Simulation summary

* C18H12N4 [No. 2], external pressure of 2 GPa: MVS electron band mass 0.91 m_e
* YCoBN [No. 129]: DFT-r2SCAN electric field gradient Vzz at Y -2.83 ×10²¹ V/m², EFG asymmetry parameter η at the Y site 0.00, electric field gradient Vzz at Co 4.24 ×10²¹ V/m², EFG asymmetry parameter η at the Co site 0.00, magnitude of e²qQ/h at the Co site 43.0 MHz, highest Co NQR frequency 9.22 MHz
* Cu (copper): SevenNet-l3i5 (machine-learned potential) polycrystalline longitudinal elastic wave velocity vl 4.833 km/s, aggregate shear-wave velocity VS 2.121 km/s, Debye temperature from elastic constants 313.2 K; vs experimental value: longitudinal speed of sound = 5.01 km/s (approximate), transverse speed of sound = 2250 m/s (polycrystal, ultrasonic), Debye temperature = 315 K (3-layer polytype, calorimetric, Debye curve matched to heat capacity at half of 3R)
* ordered Sc0.6Al0.4N [No. 166], biaxially strained by +2% in the (0001) plane: DFT-PBEsol lowest zone-center optical phonon frequency (negative if imaginary) 117.1 1/cm
* AlSiSbN4 [R3]: TM hole effective mass (harmonic mean over directions) 1.677 m_e
* YAu3In [No. 59]: DFT-r2SCAN hyperbolic bandwidth 0.00 eV, mean imaginary part of the interband dielectric function from 800 to 2500 nm 55
* CsSbTeO6 [No. 149]: DFT-r2SCAN electric field gradient Vzz at Cs -13.8 ×10²¹ V/m², EFG asymmetry parameter η at the Cs site 0.00, magnitude of e²qQ/h at the Cs site 1.15 MHz, highest Cs NQR frequency 0.246 MHz, electric field gradient Vzz at Sb 4.52 ×10²¹ V/m², EFG asymmetry parameter η at the Sb site 0.00
* GaSbO4 (gallium antimonate) [No. 65], for T = 600 K: DFT-r2SCAN size of cubic forces relative to harmonic forces in per cent for classical thermal motion 17, four-phonon percentage of the total scattering rate of heat-carrying phonons 9, 100 × κC/(κP + κC) 3
* HfPdCuIn [No. 216], biaxially strained by +4.5% in the (110) plane: DFT-r2SCAN lowest zone-center optical phonon frequency (negative if imaginary) 64.81 1/cm
* alpha-quartz germanium oxide, Va_Ge–H_i center: PBE0 (remark: v_Ge–H_i can rearrange into a lower defect) trap level Et − Ev (0/-1) 3.43 eV
* BaCuCrSe3 [No. 11]: DFT-r2SCAN electron band mass 2.90 m_e
* Ba3Gd2O5Br2 [No. 139]: DFT-r2SCAN magnitude of e²qQ/h at the Br site 19.6 MHz, highest Br NQR frequency 9.79 MHz
* CaAgScS3 [No. 11], Fe_Sc defect: r2SCAN with HSE06 band edges trap level Et − Ev (0/-1) 0.55 eV, trap depth Ec − Et (0/-1) 1.01 eV, trap level Et − Ev (-1/-2) 1.50 eV, trap depth Ec − Et (-1/-2) 0.06 eV
* a-LaAlO3, Cu_i defect, avg. over sites: DFT-HSE06 (remark: this method missed its lab check; a learned potential made the glass; only 2 of 6 sites gave a value) vertical charge transition level above the VBM, charge +2 to +3 -0.70 eV, vertical defect level below Ec, charge state +2 to +3 6.04 eV
* LaAu2Ga2 [No. 139]: PET-OMat-S (machine-learned potential) lowest zone-center optical phonon frequency (negative if imaginary) 19.91 1/cm
* Sr2GaTaO6 (strontium gallium tantalate) [No. 87]: DFT-HSE06 total magnetic moment per atom 0.00 μ_B/atom
* W2MoSe2S4 [No. 187], F_S defect, Wyckoff site 2h, x = 1/3, y = 2/3, z = 0.41, optimal growth conditions for forming this defect: r2SCAN+rVV10 with HSE06 band edges formation energy E_f of the defect with charge 0 for a Fermi level at the top of the valence band 1.83 eV, formation energy E_f of the defect with charge -1 for a Fermi level at the top of the valence band 3.25 eV
* LiScPb2O6 [No. 146]: DFT-PBEsol (remark: doubtful) hole effective mass (harmonic mean over directions) 3.275 m_e
* defect chalcopyrite CdAl2Te4: r2SCAN+rVV10 electron band mass 0.29 m_e
* SrCaSi [No. 62], La_Ca defect: DD-RSH-CAM (remark: further charges may be stable) trap level Et − Ev (+1/0) 0.81 eV, trap depth Ec − Et (+1/0) 0.00 eV
* AgCd2PuO6 [No. 146]: r2SCAN+U ΔE_hull 129 meV per atom, crystal density 7.99 g/cc
* CaNi2GeP [No. 107]: DFT-r2SCAN interband imaginary permittivity ε″ at 0.5 eV 53, interband imaginary permittivity ε″ at 0.75 eV 28, interband imaginary permittivity ε″ at 1 eV 16, interband imaginary permittivity ε″ at 1.25 eV 14, interband imaginary permittivity ε″ at 1.5 eV 11, interband imaginary permittivity ε″ at 2 eV 8.7
* delafossite AgAlO2 [R-3m], +1.5% uniaxial strain along [11-20]: DSH calculated direct gap Eg,dir 5.000 eV, median photon energy hν for optical transitions 7.334 eV
* beta-carborundum: AM05 mean atomic volume 10.3 Å³/atom; vs experimental value: volume = 10.35 Å³/atom (diffraction)
* ordered Nb0.5Ta0.5Mo2 [No. 35]: DFT-PBEsol Debye temperature from elastic constants 399.0 K
* LiAg5Au4 [No. 65]: DFT-r2SCAN ΔHf -0.16 eV atom⁻¹
* monolayer HfS2 on RuAl(110): r2SCAN+rVV10 with HSE06 band edges (remark: the sheet didn't stay whole; this method failed a lab check: a barrier's change between two contacts, against spectra) Ec − EF at the interface 0.505 eV, EF − Ev at the interface 1.55 eV
* TaMn2AlB4 [Pmmm]: DFT-r2SCAN polycrystalline longitudinal elastic wave velocity vl 7.101 km/s, aggregate shear-wave velocity VS 4.241 km/s, Debye temperature from elastic constants 657.5 K
* NiPd6In [No. 225], double counting: fixed, kelvin: 600: PBEsol+DMFT at 600 K with a fixed double counting magnetic-ion contribution to the states at the poorer edge of the DMFT gap (0 if there is no gap or a wide band sets it) 0.00 %
* alpha-Al2O3 [R-3c], N on O's site next to Zn on Al's site: DFT-HSE06 (remark: the host may rearrange around N_O–Zn_Al(+3)) complex binding energy for N_O[+3] + Zn_Al[0] -> (N_O-Zn_Al)[+3] (positive if bound) 2.08 eV
* Sr3Mn2TiO9 [No. 164], for T = 300 K: r2SCAN+U median mean free path Λ of thermal energy carriers 9.3 nm, κ-weighted median phonon speed 3.9 km/s, median relaxation time τ of the heat carriers 3.5 ps
* MgPTe3 [No. 148]: r2SCAN+rVV10 electric field gradient Vzz at Te 78.7 ×10²¹ V/m², EFG asymmetry parameter η at the Te site 0.04